{"compound": "Al₃P₂As", "space_group": "Imm2", "system": "under biaxial strain of +0.5% in the (100) plane", "method": "PET-MAD-S 1.6+D3(BJ) (machine-learned potential)", "volume [Å³ per atom]": 21.1}
{"compound": "TiSnGe₂Se₆", "space_group": "R3", "method": "r2SCAN+rVV10", "volume [Å³ per atom]": 25.2}
{"compound": "Cu₄AuPO₄", "space_group": "P1̄", "method": "r2SCAN+rVV10", "volume [Å³ per atom]": 11.7}
{"compound": "Rb4UPu3Te8", "space_group": "R-3m", "method": "r2SCAN+rVV10", "volume [Å³ per atom]": 38.7}
{"compound": "C₆H₈FNO₂", "space_group": "P2₁2₁2₁", "experiment": "volume = 8.30 Å³/atom (150 K, diffraction)", "method": "r2SCAN+rVV10", "volume [Å³ per atom]": 7.8}
{"compound": "Li₃BN₂", "space_group": "P4₂/mnm", "system": "at p = 15 GPa", "experiment": "Li3BN2 (P42/mnm) at ambient pressure: volume = 9.45 Å³/atom (diffraction)", "method": "SOGGA", "volume [Å³ per atom]": 7.8}
{"compound": "LiLuC₂O₆", "space_group": "R3̄", "method": "LDA", "volume [Å³ per atom]": 9.9}
{"compound": "Ti2ZrMoSe3S5", "space_group": "Cm", "method": "r2SCAN+rVV10", "volume [Å³ per atom]": 21.1}
{"compound": "Au3Pd", "space_group": "Pmm2", "method": "r2SCAN+rVV10+SOC", "volume [Å³ per atom]": 16.5}
{"compound": "PrBi₂O₄Br", "space_group": "P4/mmm", "experiment": "volume = 17.89 Å³/atom (diffraction)", "method": "r2SCAN", "volume [Å³ per atom]": 18.4}
{"compound": "Li₄V₅O₁₀", "space_group": "P1̄", "method": "r2SCAN+U", "volume [Å³ per atom]": 9.4}
{"compound": "BaCO₃", "space_group": "C2/c", "experiment": "BaCO3 (Pnma): volume = 15.22 Å³/atom (diffraction)", "method": "r2SCAN", "volume [Å³ per atom]": 15.9}
{"compound": "CsAg2CeBr6", "space_group": "R3", "method": "r2SCAN+U", "volume [Å³ per atom]": 33.8}
{"compound": "YSc₂InN₄", "space_group": "Pmmm", "method": "PET-OMAD-S (machine-learned potential)", "volume [Å³ per atom]": 12.3}
{"compound": "ordered Sn₀.₂₅Si₀.₂₅Ge₀.₅", "space_group": "P4̄m2", "method": "GFN1-xTB (tight binding)", "volume [Å³ per atom]": 25.2}
{"compound": "Ba₂CaCu₂Tl₂O₈", "space_group": "I4/mmm", "system": "at p = 4 GPa", "experiment": "Ba2CaCu2Tl2O8 (I4/mmm) at ambient pressure: volume = 14.52 Å³/atom (diffraction)", "method": "PBEsol", "volume [Å³ per atom]": 13.9}
{"compound": "Ga₃SbNAs₃", "space_group": "Pmm2", "method": "HSE06", "volume [Å³ per atom]": 21.5}
{"compound": "Ag", "space_group": "C2/m", "system": "spin polarization neglected", "experiment": "Ag (Fm-3m): volume = 17.05 Å³/atom (293 K, diffraction)", "method": "r2SCAN+rVV10", "volume [Å³ per atom]": 18.3}
{"compound": "1T-TaS₂", "system": "uniaxially strained by +3.6% along [112̄0]", "experiment": "unstrained TaS2 (Fmm2): volume = 35.06 Å³/atom (diffraction)", "method": "vdW-DF3-opt1", "volume [Å³ per atom]": 19.2}
{"compound": "H5NCl2", "space_group": "Imm2", "method": "PET-OMat-S+D3(BJ) (machine-learned potential)", "volume [Å³ per atom]": 13.6}
{"compound": "Sr4Nb2O9", "space_group": "C2/c", "method": "r2SCAN", "volume [Å³ per atom]": 14.4}
{"compound": "Sr₂Pd₃AuAl₄", "space_group": "P4̄m2", "method": "r2SCAN", "volume [Å³ per atom]": 20.4}
{"compound": "LiScO2", "space_group": "R-3m", "method": "r2SCAN", "volume [Å³ per atom]": 10.1}
{"compound": "Sb₆S₂Te₇", "space_group": "C2/m", "method": "PET-MAD-S 1.6+D3(BJ) (machine-learned potential)", "volume [Å³ per atom]": 31.0}
{"compound": "CeMoO4Cl", "space_group": "Pc", "experiment": "volume = 15.71 Å³/atom (297 K, diffraction)", "method": "r2SCAN+U", "volume [Å³ per atom]": 15.8}
{"compound": "VOF2", "space_group": "Pmma", "method": "r2SCAN+U+rVV10", "volume [Å³ per atom]": 13.1}
{"compound": "Cu₂SnS₃", "space_group": "Immm", "experiment": "Cu2SnS3 (Cc): volume = 20.11 Å³/atom (diffraction)", "method": "PBEsol", "volume [Å³ per atom]": 16.4}
{"compound": "K2UW2O10", "space_group": "Pnma", "experiment": "volume = 15.20 Å³/atom (diffraction)", "method": "r2SCAN", "volume [Å³ per atom]": 15.3}
{"compound": "La₂PdZnAs₂O₂", "space_group": "P4̄m2", "system": "under biaxial strain of +0.8% in the (110) plane", "method": "PBEsol", "volume [Å³ per atom]": 18.3}
{"compound": "CrFe₅Co₆", "space_group": "Immm", "method": "r2SCAN", "volume [Å³ per atom]": 11.5}
{"compound": "ScZn₂", "space_group": "P6/mmm", "system": "under biaxial strain of -2% in the (0001) plane", "method": "LDA", "volume [Å³ per atom]": 15.5}
{"compound": "3R-MoS2", "space_group": "R3m", "experiment": "volume = 17.68 Å³/atom (diffraction)", "method": "GFN1-xTB (tight binding)", "remark": "doubtful: it relaxed to a cell whose proportions differ from the given one's by over 8%", "volume [Å³ per atom]": 17.8}